Calculated properties

When B1 lead selenide (PbSe) is calculated with DFT (LDA), the mean linear thermal expansion coefficient at 300 K is 16.43 10⁻⁶/K, the mean Grüneisen parameter at 300 K is 1.962, the heat capacity at constant pressure at 300 K is 50.48 J/(mol K) and the entropy at 298.15 K is 98.52 J/(mol K). In experiments on it, the linear thermal expansion coefficient is 19.4 10⁻⁶/K (298 K), the Grüneisen parameter is 2 (powder, 298 K, thermodynamic), the heat capacity is 50.2 J/(mol K) (cubic, 298 K) and the standard entropy is 102.5 J/(mol K) (298.15 K, evaluated compilation).

We ran PET-MAD corrected by r2SCAN, by thermodynamic integration on B2 CuBe and found that its melting point is 1312 K, its heat of fusion by a potential corrected by DFT is 33.8 kJ/mol and its change of volume on melting by a potential corrected by DFT is 5.5 %.